[DFT (r2SCAN)] orthorhombic Y₆Ni₂Bi [Immm]: energy above the convex hull = 58 meV/atom, atomisation energy per atom = 4.42 eV per atom, density of states at the Fermi energy = 0.85 per eV per atom, unenhanced Sommerfeld coefficient γ = 18.09 mJ/(mol K²), theoretical density = 5.99 g/cm^3, formation energy with SOC = -0.380 eV per atom
[PBEsol+DMFT] trigonal PtZrMoSe₆ [P3m1]: coefficient of the T-linear term in the electronic heat capacity = 4.464 mJ/(mol K²)
[DFT (r2SCAN)] monoclinic LaPtSn₃ [P2₁/m]: energy above the convex hull = 63 meV/atom, atomisation energy per atom = 4.58 eV per atom, density of states at the Fermi energy = 0.33 per eV per atom, unenhanced Sommerfeld coefficient γ = 3.95 mJ/(mol K²), theoretical density = 8.95 g/cm^3, formation energy with SOC = -0.685 eV per atom
[DFT (r2SCAN)] Fe [Fm-3m] (remark: doubtful): directionally averaged linear coefficient of thermal expansion (CTE) at 300 K = 9.241 ppm/°C, thermodynamic Grüneisen parameter γ_th at 300 K = 2.183, heat capacity C_p at 300 K = 24.36 J/(mol K), S(298.15 K) = 26.69 J/(mol K) [experiment: Fe (Im-3m): linear thermal expansion coefficient = 11.7 10⁻⁶/K (ingot iron), standard entropy = 27.3 J/(mol K) (298.15 K, evaluated compilation); Fe (phase not stated): Grüneisen parameter = 1.65 (thermodynamic gamma), heat capacity = 25.1 J/(mol K) (298 K, given as Cv)]
[DFT (r2SCAN)] ZnGa6Al [Amm2]: energy above the convex hull = 84 meV/atom, atomisation energy per atom = 2.68 eV per atom, density of states at the Fermi energy = 0.30 per eV per atom, unenhanced Sommerfeld coefficient γ = 5.68 mJ/(mol K²), theoretical density = 6.04 g/cm^3
[PET-OMAD-S (machine-learned potential)] cubic LuRu [Pm3̄m]: directionally averaged linear coefficient of thermal expansion (CTE) at 300 K = 9.925 ppm/°C, thermodynamic Grüneisen parameter γ_th at 300 K = 1.728, heat capacity C_p at 300 K = 49.18 J/(mol K), S(298.15 K) = 79.74 J/(mol K)
[PET-OMat, harmonic, on a structure that the potential relaxed and DFT didn't] orthorhombic La₂TbTiO₆ [Pmc2₁]: edge ratio ν_high/ν_low of the lowest-lying vibrational band gap predicted by an ML potential (1 for a gapless spectrum) = 1, MLIP zero-point energy E_ZPE = 49.7 meV/atom, harmonic lattice entropy at 298 K from ML force field phonons = 251 J/(mol K)
[DFT (r2SCAN)] tetragonal CeMo₂Si₂C [P4/mmm]: energy above the convex hull = 0.0 meV/atom, atomisation energy per atom = 5.90 eV per atom, density of states at the Fermi energy = 0.48 per eV per atom, unenhanced Sommerfeld coefficient γ = 6.72 mJ/(mol K²), theoretical density = 6.97 g/cm^3 [experiment: Sommerfeld coefficient = 23.4 mJ/(mol K²) (below 12 K, by heat capacity, on a polycrystal)]
[PBEsol+DMFT] orthorhombic Ni₅Ge [Cmmm]: coefficient of the T-linear term in the electronic heat capacity = 31.818 mJ/(mol K²)
[DFT (r2SCAN)] tetragonal Ba₂AuIn [P4/mmm]: energy above the convex hull = 86 meV/atom, atomisation energy per atom = 3.07 eV per atom, density of states at the Fermi energy = 0.54 per eV per atom, unenhanced Sommerfeld coefficient γ = 5.08 mJ/(mol K²), theoretical density = 6.88 g/cm^3, formation energy with SOC = -0.586 eV per atom
[PET-MAD, harmonic, at constant volume, on a structure that the potential relaxed and DFT didn't] monoclinic Sc₂WO₅ [P2₁/c]: MLIP harmonic C_V(298 K) = 151.2 J/(mol K)
[DFT (r2SCAN)] hexagonal Ti₆BSb₂ [P6̄2m]: energy above the convex hull = 0.0 meV/atom, atomisation energy per atom = 4.98 eV per atom, density of states at the Fermi energy = 0.38 per eV per atom, unenhanced Sommerfeld coefficient γ = 8.10 mJ/(mol K²), theoretical density = 6.00 g/cm^3, formation energy with SOC = -0.600 eV per atom
[DFT (r2SCAN)] Cu₃Sn co-doped with Au (6 of 30 Cu sites) and Zn (1 of 10 Sn sites): volume change vs. the unreacted elements = -7.45 %, Δ_fH = -0.0177 eV/atom, energy with respect to the most stable combination of other phases = 0.055 eV/atom
[DFT (r2SCAN)] monoclinic Na₅SnP₃ [P2₁/c]: lattice vibrational entropy at 50 K = 30.6 J/(mol K), lattice vibrational entropy at 100 K = 102.6 J/(mol K), lattice vibrational entropy at 200 K = 222.3 J/(mol K), lattice vibrational entropy at 298 K = 304.2 J/(mol K), lattice vibrational entropy at 600 K = 455.4 J/(mol K), lattice vibrational entropy at 1000 K = 568.8 J/(mol K)
[PET-OMAD-S (machine-learned potential)] D019 titanium trialuminide (TiAl3): lowest optical phonon frequency at Γ (imaginary shown as negative) = 94.25 cm^-1, directionally averaged linear coefficient of thermal expansion (CTE) at 300 K = 7.770 ppm/°C, linear thermal expansivity normal to the c-axis at 300 K = 8.289 ppm/°C, CTE ∥ c at 300 K = 6.730 ppm/°C, thermodynamic Grüneisen parameter γ_th at 300 K = 0.937, heat capacity C_p at 300 K = 88.76 J/(mol K) [experiment: TiAl3 (I4/mmm): linear thermal expansion coefficient = 14 10⁻⁶/K; TiAl3 (I4/mmm): linear thermal expansion coefficient = 10.65 10⁻⁶/K (293 to 1143 K), heat capacity = 98.38 J/(mol K) (298 K)]
[PBEsol+DMFT] Ni2TeSe3 [C2/m]: coefficient of the T-linear term in the electronic heat capacity = 8.118 mJ/(mol K²)
[DFT (r2SCAN)] tetragonal Cr₃Rh₄Ir [I4/mmm]: energy above the convex hull = 7 meV/atom, atomisation energy per atom = 5.09 eV per atom, density of states at the Fermi energy = 0.78 per eV per atom, unenhanced Sommerfeld coefficient γ = 14.72 mJ/(mol K²), theoretical density = 11.59 g/cm^3, formation energy with SOC = -0.171 eV per atom
[DFT (r2SCAN)] cubic iron ditelluride (FeTe2) [Pa3̄]: energy above the convex hull = 47 meV/atom, atomisation energy per atom = 3.11 eV per atom, density of states at the Fermi energy = 0.46 per eV per atom, unenhanced Sommerfeld coefficient γ = 3.27 mJ/(mol K²), theoretical density = 6.97 g/cm^3, formation energy with SOC = -0.036 eV per atom [experiment: FeTe2 (Pnnm): cohesive energy = 3.02 eV per atom (atomization enthalpy at 298 K, from formation enthalpy); FeTe2 (frohbergite, Pnnm): density = 8.094 g/cm³ (X-ray); FeTe2 (ε, Pnnm): formation enthalpy = -17.3 kcal/mol (298 K)]
[DFT (r2SCAN)] tetragonal LaIrPtGe₂ [P4/nmm]: energy above the convex hull = 0.0 meV/atom, atomisation energy per atom = 5.88 eV per atom, density of states at the Fermi energy = 0.35 per eV per atom, unenhanced Sommerfeld coefficient γ = 4.05 mJ/(mol K²), theoretical density = 11.75 g/cm^3, formation energy with SOC = -0.968 eV per atom
[r²SCAN+rVV10] trigonal Ba₂Ni₃ [P3̄m1]: atomisation energy per atom = 3.84 eV per atom, density of states at the Fermi energy = 0.75 per eV per atom, unenhanced Sommerfeld coefficient γ = 8.85 mJ/(mol K²), theoretical density = 5.50 g/cm^3
[r²SCAN+U] cubic Ba₂FeSbO₆ [Fm3̄m]: C_v(50 K) = 34 J/(mol K), C_v(100 K) = 95 J/(mol K), C_v(200 K) = 171 J/(mol K), C_v(298 K) = 205 J/(mol K), C_v(600 K) = 236 J/(mol K), C_v(1000 K) = 244 J/(mol K)
[PBEsol+DMFT] monoclinic Ir₂Cu₂Rh [C2/m]: coefficient of the T-linear term in the electronic heat capacity = 11.420 mJ/(mol K²)
[DFT (r2SCAN)] tetragonal Sr₂CaPd₄As₃ [P4̄m2]: energy above the convex hull = 108 meV/atom, atomisation energy per atom = 3.96 eV per atom, density of states at the Fermi energy = 0.46 per eV per atom, unenhanced Sommerfeld coefficient γ = 10.9 mJ/(mol K²), theoretical density = 6.82 g/cm^3
[r²SCAN+rVV10] monoclinic LaBiIn₂Te₄ [P2/m]: C_v(50 K) = 137.6 J/(mol K), C_v(100 K) = 179.2 J/(mol K), C_v(200 K) = 194.4 J/(mol K), C_v(298 K) = 196.8 J/(mol K), C_v(600 K) = 199.2 J/(mol K), C_v(1000 K) = 199.2 J/(mol K)